Computed values

tetragonal HfIr2Pd (P4/mmm)
functional: DFT (r2SCAN)
remark: metallic, and in good metals electrons carry most of the heat
ratio of bulk to shear moduli (K/G): 1.84
P-wave velocity VP: 5.02 km s⁻¹
transverse acoustic velocity: 2.82 km s⁻¹
mean acoustic wave velocity: 3.14 km s⁻¹
Debye characteristic temperature: 375 K
minimum lattice thermal conductivity: 0.96 W/mK

orthorhombic Pd6CuZn2 (Fmmm)
functional: DFT (r2SCAN)
remark: metallic, and in good metals electrons carry most of the heat
ratio of bulk to shear moduli (K/G): 3.30
P-wave velocity VP: 4.68 km s⁻¹
transverse acoustic velocity: 2.17 km s⁻¹
mean acoustic wave velocity: 2.44 km s⁻¹
Debye characteristic temperature: 301 K
minimum lattice thermal conductivity: 0.86 W/mK

rhombohedral indium iodate (R-3)
functional: r²SCAN+rVV10
ratio of bulk to shear moduli (K/G): 2.05
P-wave velocity VP: 3.54 km s⁻¹
transverse acoustic velocity: 1.92 km s⁻¹
mean acoustic wave velocity: 2.14 km s⁻¹
Debye characteristic temperature: 260 K
minimum lattice thermal conductivity: 0.68 W/mK

monoclinic Pb2MgUO6 (P21/c)
functional: DFT (r2SCAN)
ratio of bulk to shear moduli (K/G): 2.01
P-wave velocity VP: 3.95 km s⁻¹
transverse acoustic velocity: 2.16 km s⁻¹
mean acoustic wave velocity: 2.41 km s⁻¹
Debye characteristic temperature: 296 K
minimum lattice thermal conductivity: 0.79 W/mK

tetragonal Nb4MoFe (P4/mmm)
functional: DFT (r2SCAN)
remark: metallic, and in good metals electrons carry most of the heat
ratio of bulk to shear moduli (K/G): 2.98
P-wave velocity VP: 5.59 km s⁻¹
transverse acoustic velocity: 2.69 km s⁻¹
mean acoustic wave velocity: 3.03 km s⁻¹
Debye characteristic temperature: 354 K
minimum lattice thermal conductivity: 0.94 W/mK

cubic TaVW2 (F-43m)
functional: DFT (r2SCAN)
remark: metallic, and in good metals electrons carry most of the heat
ratio of bulk to shear moduli (K/G): 3.71
P-wave velocity VP: 4.68 km s⁻¹
transverse acoustic velocity: 2.09 km s⁻¹
mean acoustic wave velocity: 2.35 km s⁻¹
Debye characteristic temperature: 280 K
minimum lattice thermal conductivity: 0.79 W/mK

tetragonal ScZr3In4 (P4/mmm)
functional: DFT (r2SCAN)
remark: metallic, and in good metals electrons carry most of the heat
ratio of bulk to shear moduli (K/G): 1.76
P-wave velocity VP: 4.71 km s⁻¹
transverse acoustic velocity: 2.68 km s⁻¹
mean acoustic wave velocity: 2.98 km s⁻¹
Debye characteristic temperature: 316 K
minimum lattice thermal conductivity: 0.71 W/mK

cubic ZnMnCr4Se8 (F-43m)
functional: DFT (r2SCAN)
ratio of bulk to shear moduli (K/G): 2.32
P-wave velocity VP: 4.74 km s⁻¹
transverse acoustic velocity: 2.48 km s⁻¹
mean acoustic wave velocity: 2.78 km s⁻¹
Debye characteristic temperature: 298 K
minimum lattice thermal conductivity: 0.70 W/mK

trigonal BaMg2P2 (P-3m1)
functional: r²SCAN+rVV10
ratio of bulk to shear moduli (K/G): 1.35
P-wave velocity VP: 5.81 km s⁻¹
transverse acoustic velocity: 3.55 km s⁻¹
mean acoustic wave velocity: 3.92 km s⁻¹
Debye characteristic temperature: 399 K
minimum lattice thermal conductivity: 0.84 W/mK

tetragonal Sr2MgGa7 (P-4m2)
functional: DFT (r2SCAN)
remark: metallic, and in good metals electrons carry most of the heat
ratio of bulk to shear moduli (K/G): 1.54
P-wave velocity VP: 4.37 km s⁻¹
transverse acoustic velocity: 2.58 km s⁻¹
mean acoustic wave velocity: 2.86 km s⁻¹
Debye characteristic temperature: 306 K
minimum lattice thermal conductivity: 0.69 W/mK

cubic Y2InTe4 (Fd-3m)
functional: r²SCAN+rVV10
remark: metallic, and in good metals electrons carry most of the heat
ratio of bulk to shear moduli (K/G): 3.78
P-wave velocity VP: 3.12 km s⁻¹
transverse acoustic velocity: 1.38 km s⁻¹
mean acoustic wave velocity: 1.56 km s⁻¹
Debye characteristic temperature: 140 K
minimum lattice thermal conductivity: 0.30 W/mK

orthorhombic MgNi6Al5 (Immm)
functional: DFT (r2SCAN)
remark: metallic, and in good metals electrons carry most of the heat
ratio of bulk to shear moduli (K/G): 2.12
P-wave velocity VP: 6.65 km s⁻¹
transverse acoustic velocity: 3.58 km s⁻¹
mean acoustic wave velocity: 4.00 km s⁻¹
Debye characteristic temperature: 520 K
minimum lattice thermal conductivity: 1.5 W/mK

VW2Al8 (C2/m)
functional: DFT (r2SCAN)
remark: metallic, and in good metals electrons carry most of the heat
ratio of bulk to shear moduli (K/G): 1.36
P-wave velocity VP: 6.59 km s⁻¹
transverse acoustic velocity: 4.02 km s⁻¹
mean acoustic wave velocity: 4.44 km s⁻¹
Debye characteristic temperature: 538 K
minimum lattice thermal conductivity: 1.4 W/mK

hexagonal boron triiodide (P63/m)
functional: r²SCAN+rVV10
ratio of bulk to shear moduli (K/G): 1.44
P-wave velocity VP: 1.92 km s⁻¹
transverse acoustic velocity: 1.15 km s⁻¹
mean acoustic wave velocity: 1.27 km s⁻¹
Debye characteristic temperature: 113 K
minimum lattice thermal conductivity: 0.21 W/mK

cubic Au7Ga (Fm-3m)
functional: DFT (r2SCAN)
remark: metallic, and in good metals electrons carry most of the heat
ratio of bulk to shear moduli (K/G): 10.9
P-wave velocity VP: 3.07 km s⁻¹
transverse acoustic velocity: 0.88 km s⁻¹
mean acoustic wave velocity: 1.00 km s⁻¹
Debye characteristic temperature: 115 K
minimum lattice thermal conductivity: 0.40 W/mK

orthorhombic SrCaZnSbP (Cmc21)
functional: r²SCAN+rVV10
ratio of bulk to shear moduli (K/G): 1.47
P-wave velocity VP: 4.50 km s⁻¹
transverse acoustic velocity: 2.68 km s⁻¹
mean acoustic wave velocity: 2.97 km s⁻¹
Debye characteristic temperature: 294 K
minimum lattice thermal conductivity: 0.61 W/mK

tetragonal Sr2Pd4AgGe3 (P-4m2)
functional: DFT (r2SCAN)
remark: metallic, and in good metals electrons carry most of the heat
ratio of bulk to shear moduli (K/G): 4.22
P-wave velocity VP: 3.99 km s⁻¹
transverse acoustic velocity: 1.69 km s⁻¹
mean acoustic wave velocity: 1.91 km s⁻¹
Debye characteristic temperature: 209 K
minimum lattice thermal conductivity: 0.55 W/mK

hexagonal La7Ir3 (P63mc)
functional: DFT (r2SCAN)
remark: metallic, and in good metals electrons carry most of the heat
ratio of bulk to shear moduli (K/G): 3.14
P-wave velocity VP: 2.88 km s⁻¹
transverse acoustic velocity: 1.36 km s⁻¹
mean acoustic wave velocity: 1.53 km s⁻¹
Debye characteristic temperature: 147 K
minimum lattice thermal conductivity: 0.33 W/mK
measured: Debye temperature 163 K (hexagonal Th7Fe3-type, single crystal, calorimetric, heat capacity fit above Tc)

RhPd2Pt2 (C2/m)
functional: DFT (r2SCAN)
remark: metallic, and in good metals electrons carry most of the heat
ratio of bulk to shear moduli (K/G): 2.77
P-wave velocity VP: 4.56 km s⁻¹
transverse acoustic velocity: 2.25 km s⁻¹
mean acoustic wave velocity: 2.53 km s⁻¹
Debye characteristic temperature: 306 K
minimum lattice thermal conductivity: 0.83 W/mK

tetragonal MoPt12Al3 (P4/mmm)
functional: DFT (r2SCAN)
remark: metallic, and in good metals electrons carry most of the heat
ratio of bulk to shear moduli (K/G): 2.60
P-wave velocity VP: 4.65 km s⁻¹
transverse acoustic velocity: 2.35 km s⁻¹
mean acoustic wave velocity: 2.63 km s⁻¹
Debye characteristic temperature: 318 K
minimum lattice thermal conductivity: 0.86 W/mK

monoclinic tritin octafluoride (P21/c)
functional: r²SCAN+rVV10
ratio of bulk to shear moduli (K/G): 1.78
P-wave velocity VP: 3.32 km s⁻¹
transverse acoustic velocity: 1.88 km s⁻¹
mean acoustic wave velocity: 2.09 km s⁻¹
Debye characteristic temperature: 252 K
minimum lattice thermal conductivity: 0.65 W/mK

tetragonal BaSe2S (P-421m)
functional: r²SCAN+rVV10
ratio of bulk to shear moduli (K/G): 1.69
P-wave velocity VP: 3.64 km s⁻¹
transverse acoustic velocity: 2.09 km s⁻¹
mean acoustic wave velocity: 2.32 km s⁻¹
Debye characteristic temperature: 229 K
minimum lattice thermal conductivity: 0.48 W/mK

orthorhombic MgIr2B2 (Fddd)
functional: DFT (r2SCAN)
remark: metallic, and in good metals electrons carry most of the heat
ratio of bulk to shear moduli (K/G): 3.36
P-wave velocity VP: 5.00 km s⁻¹
transverse acoustic velocity: 2.31 km s⁻¹
mean acoustic wave velocity: 2.60 km s⁻¹
Debye characteristic temperature: 324 K
minimum lattice thermal conductivity: 0.94 W/mK

monoclinic Sr3Ge2P4 (P21/c)
functional: r²SCAN+rVV10
ratio of bulk to shear moduli (K/G): 1.45
P-wave velocity VP: 5.18 km s⁻¹
transverse acoustic velocity: 3.11 km s⁻¹
mean acoustic wave velocity: 3.44 km s⁻¹
Debye characteristic temperature: 349 K
minimum lattice thermal conductivity: 0.74 W/mK

MgFe2PdO6 (R3)
functional: r²SCAN+U
ratio of bulk to shear moduli (K/G): 2.24
P-wave velocity VP: 7.66 km s⁻¹
transverse acoustic velocity: 4.05 km s⁻¹
mean acoustic wave velocity: 4.53 km s⁻¹
Debye characteristic temperature: 620 K
minimum lattice thermal conductivity: 1.9 W/mK

spinel CuTi2S4
functional: DFT (r2SCAN)
remark: metallic, and in good metals electrons carry most of the heat
ratio of bulk to shear moduli (K/G): 2.44
P-wave velocity VP: 6.34 km s⁻¹
transverse acoustic velocity: 3.26 km s⁻¹
mean acoustic wave velocity: 3.65 km s⁻¹
Debye characteristic temperature: 417 K
minimum lattice thermal conductivity: 1.1 W/mK

hexagonal YZr11 (P6/mmm)
functional: DFT (r2SCAN)
remark: metallic, and in good metals electrons carry most of the heat
ratio of bulk to shear moduli (K/G): 2.47
P-wave velocity VP: 4.51 km s⁻¹
transverse acoustic velocity: 2.31 km s⁻¹
mean acoustic wave velocity: 2.59 km s⁻¹
Debye characteristic temperature: 267 K
minimum lattice thermal conductivity: 0.61 W/mK

rhombohedral LaY4Al2 (R-3m)
functional: DFT (r2SCAN)
remark: metallic, and in good metals electrons carry most of the heat
ratio of bulk to shear moduli (K/G): 1.76
P-wave velocity VP: 4.33 km s⁻¹
transverse acoustic velocity: 2.46 km s⁻¹
mean acoustic wave velocity: 2.74 km s⁻¹
Debye characteristic temperature: 267 K
minimum lattice thermal conductivity: 0.55 W/mK

tetragonal Mg2Rh4AlSn (P4/mmm)
functional: DFT (r2SCAN)
remark: metallic, and in good metals electrons carry most of the heat
ratio of bulk to shear moduli (K/G): 1.76
P-wave velocity VP: 5.90 km s⁻¹
transverse acoustic velocity: 3.35 km s⁻¹
mean acoustic wave velocity: 3.73 km s⁻¹
Debye characteristic temperature: 454 K
minimum lattice thermal conductivity: 1.2 W/mK

monoclinic MgPd3Ag (C2/c)
functional: DFT (r2SCAN)
remark: metallic, and in good metals electrons carry most of the heat
ratio of bulk to shear moduli (K/G): 3.03
P-wave velocity VP: 4.49 km s⁻¹
transverse acoustic velocity: 2.15 km s⁻¹
mean acoustic wave velocity: 2.42 km s⁻¹
Debye characteristic temperature: 288 K
minimum lattice thermal conductivity: 0.78 W/mK

trigonal cobalt(II) fluorosulfate (P-3)
functional: r²SCAN+U+rVV10
ratio of bulk to shear moduli (K/G): 1.31
P-wave velocity VP: 4.01 km s⁻¹
transverse acoustic velocity: 2.47 km s⁻¹
mean acoustic wave velocity: 2.72 km s⁻¹
Debye characteristic temperature: 346 K
minimum lattice thermal conductivity: 0.91 W/mK

cubic MnFeCoSi (F-43m)
functional: DFT (r2SCAN)
remark: metallic, and in good metals electrons carry most of the heat
ratio of bulk to shear moduli (K/G): 1.80
P-wave velocity VP: 7.37 km s⁻¹
transverse acoustic velocity: 4.17 km s⁻¹
mean acoustic wave velocity: 4.63 km s⁻¹
Debye characteristic temperature: 625 K
minimum lattice thermal conductivity: 1.8 W/mK